Calculated properties

Formula & Symmetry & experimental value & Method & Remark & Bulk/shear modulus ratio & Longitudinal elastic wave velocity (v$_l$) [km/s] & Transverse sound velocity [km/s] & Mean acoustic wave velocity [km/s] & θ$_{Debye}$ [K] & Glass limit of κ$_{lat}$ [W m-1 K-1] \\
\hline
tetragonal ScTi$_3$Zn$_4$ & P4/mmm & - & r2SCAN & metallic, and in good metals electrons carry most of the heat & 1.95 & 5.50 & 3.04 & 3.38 & 398 & 1.0 \\
tetragonal CaMg$_2$In$_5$ & I4/mmm & - & r2SCAN & metallic, and in good metals electrons carry most of the heat & 2.06 & 3.59 & 1.95 & 2.17 & 223 & 0.50 \\
tetragonal La$_{12}$ScAl$_3$ & P4/mmm & - & r2SCAN & metallic, and in good metals electrons carry most of the heat & 1.75 & 3.32 & 1.89 & 2.10 & 198 & 0.39 \\
SrZnGe & P63/mmc & - & r2SCAN & metallic, and in good metals electrons carry most of the heat & 1.33 & 4.50 & 2.76 & 3.05 & 312 & 0.66 \\
hexagonal Ag$_3$Zn$_3$Al & P6$_3$/m & - & r2SCAN & metallic, and in good metals electrons carry most of the heat & 2.95 & 4.28 & 2.07 & 2.32 & 277 & 0.75 \\
tetragonal Ti$_4$NbGa$_3$ & I4/mmm & - & r2SCAN & metallic, and in good metals electrons carry most of the heat & 2.26 & 5.75 & 3.03 & 3.39 & 401 & 1.0 \\
Ba2YFe3O8 & P4/mmm & - & r2SCAN+U & - & 1.92 & 6.38 & 3.53 & 3.94 & 498 & 1.4 \\
tetragonal Ti$_2$CrIr$_2$AuAl$_2$ & P-4m2 & - & r2SCAN & metallic, and in good metals electrons carry most of the heat & 2.54 & 5.09 & 2.59 & 2.90 & 354 & 0.96 \\
monoclinic ordered Ta$_{0.5}$Nb$_{0.5}$ON & C2/m & - & r2SCAN & - & 2.91 & 6.85 & 3.33 & 3.74 & 468 & 1.3 \\
NbGa2 & Pnma & - & r2SCAN & metallic, and in good metals electrons carry most of the heat & 1.61 & 5.71 & 3.33 & 3.69 & 436 & 1.1 \\
Ti4Al2CN & P-3m1 & Ti2AlC0.5N0.5 (alloy, 211 MAX phase, P63/mmc): longitudinal speed of sound 8670 m/s, transverse speed of sound 5407 m/s; Ti2AlC0.5N0.5 (alloy, P63/mmc): Debye temperature 724 K (calorimetric, low-temperature specific heat) & r2SCAN & metallic, and in good metals electrons carry most of the heat & 1.27 & 8.72 & 5.41 & 5.96 & 746 & 1.9 \\
SrGaAlSe4 & P4/nbm & - & r2SCAN+rVV10 & - & 1.59 & 3.85 & 2.25 & 2.50 & 249 & 0.52 \\